Formula  Symmetry  Method  Result  observed
tetragonal MgCuZn2Se4  #121  PBEsol  c33 77.19 GPa; c44 23.00 GPa; isotropic Poisson ratio (VRH) 0.392; v_L (polycrystal) 4.061 km s⁻¹; transverse acoustic velocity v_T in polycrystalline form 1.710 km s⁻¹; Θ_D (elastic) 203.6 K  -
rock-salt HfC  #225  RPBE  c33 474 GPa; c44 169 GPa; c66 169 GPa  C44 180 GPa
hexagonal Ti5Si3  #193  B3LYP  c33 278 GPa; c44 96.6 GPa; c66 83.2 GPa  C33 268 GPa (hexagonal Ti5Si3, 298 K), C44 93 GPa (hexagonal Ti5Si3, 298 K), C66 89.3 GPa (single crystal, rectangular parallelepiped resonance)
δ-Ni2Si  -  vdW-DF3-opt2  c33 335 GPa; c44 51.9 GPa; c66 65.5 GPa  -
tetragonal PdNiSn4  #123  PBEsol  c33 129.7 GPa; c44 24.31 GPa; isotropic Poisson ratio (VRH) 0.348; v_L (polycrystal) 3.890 km s⁻¹; transverse acoustic velocity v_T in polycrystalline form 1.876 km s⁻¹; Θ_D (elastic) 223.3 K  -
Li2B4O7  I41cd  HSEsol  c33 40.5 GPa; c44 57.0 GPa; c66 59.2 GPa  C33 53.9 GPa (single crystal), C44 58.5 GPa (tetragonal (4mm), single crystal), C66 46 GPa (single crystal)
L10 TiAl  -  PBE  c33 170 GPa; c44 112 GPa; c66 41.4 GPa  -
Er  P63/mmc  r2SCAN  c33 88.7 GPa; c44 31.4 GPa; c66 29.9 GPa  C33 85.54 GPa (hexagonal, single crystal, 298 K), C44 27.53 GPa (hcp, 300 K)
TiO  P-62m  PBEsol  c33 437.0 GPa; c44 154.9 GPa; isotropic Poisson ratio (VRH) 0.250; v_L (polycrystal) 9.063 km s⁻¹; transverse acoustic velocity v_T in polycrystalline form 5.235 km s⁻¹; Θ_D (elastic) 799.8 K  TiO (phase not stated): Debye temperature 436 K (calorimetric, from heat capacity near 40 K, apparently counted per formula unit rather than per atom)
tetragonal CdSc2O4  #111  HSE06  c33 95.51 GPa; c44 33.37 GPa; isotropic Poisson ratio (VRH) 0.359  -
Ti2N2S  P-3m1  PBEsol  c33 290.8 GPa; c44 105.8 GPa; isotropic Poisson ratio (VRH) 0.297; v_L (polycrystal) 8.235 km s⁻¹; transverse acoustic velocity v_T in polycrystalline form 4.428 km s⁻¹; Θ_D (elastic) 645.6 K  -
tetragonal SrMgZnSi2  #131  PBEsol  c33 109.9 GPa; c44 41.34 GPa; isotropic Poisson ratio (VRH) 0.235; v_L (polycrystal) 5.452 km s⁻¹; transverse acoustic velocity v_T in polycrystalline form 3.211 km s⁻¹; Θ_D (elastic) 388.4 K  -